DFT results

At the r2SCAN meta-GGA level, Sc₄As₃ [I4̄3d] shows a bulk modulus of 91 GPa. According to r2SCAN meta-GGA, TaScBa₂S₆ [P2₁/c] has a bulk modulus of 76 GPa. According to r2SCAN meta-GGA, Nd₃Si₆N₁₁ [P4bm] has a bulk modulus of 162 GPa. At the r2SCAN meta-GGA level, cubic Lu₂O₃ shows a volume of 14 Å³ per atom. Measurements on it find a volume of 14.04 Å³/atom (diffraction). At the r2SCAN meta-GGA level, Cu₅Ni₃ [P4mm] (ε_[110] = -1%, uniaxial) shows a lattice constant a of 3.508 Å, a lattice constant c of 7.147 Å, a density of 9.323 g/cm³, a mean distance to the nearest neighbour of 2.465 Å, a shortest distance from Ni to its first shell of neighbours of 2.460 Å and a longest distance from Ni to its first shell of neighbours of 2.521 Å. At the r2SCAN meta-GGA level, the (001) surface of Mn2Co4GeAs [P4/mmm] shows a surface energy of 1.9 J/m². According to r2SCAN meta-GGA, Co5Pt [P4/mmm] has a density of 11.6 g/cm³. At the r2SCAN with HSE06 band edges level, the point defect Al_Mg in Hf₂MgO₅ [Cmcm] (remark: further charges may be stable) shows a zero phonon line (hole capture at charge 0) of 5.40 eV, a relaxation energy (hole capture at charge 0) of 1.37 eV, a mean phonon energy (hole capture at charge 0) of 56 meV, a lower bound on the Huang Rhys factor (hole capture at charge 0) of 24.3, a classical barrier to nonradiative capture (hole capture at charge 0) of 2.98 eV and an emission peak if radiative (hole capture at charge 0) of 4.03 eV. According to PET-OMat-S (machine-learned potential), WV₆O₁₂ [R3̄] has a volume of 11 Å³ per atom. At the HSE06 hybrid DFT level, Cr₂ScRbO₈ [C2/m] shows a computed least direct gap of 3.83 eV and a computed band gap with spin-orbit coupling of 3.79 eV. At the r2SCAN meta-GGA level, AuPt₂Hf [P4/mmm] shows an interband ε2 (3 eV) of 16 and an interband ε2 (5 eV) of 15. At the r2SCAN meta-GGA level, AgNa₃Te [P6₃/m] (remark: doubtful) shows a density of states within about 0.2 eV of the Fermi level of 0.190 states/eV per atom.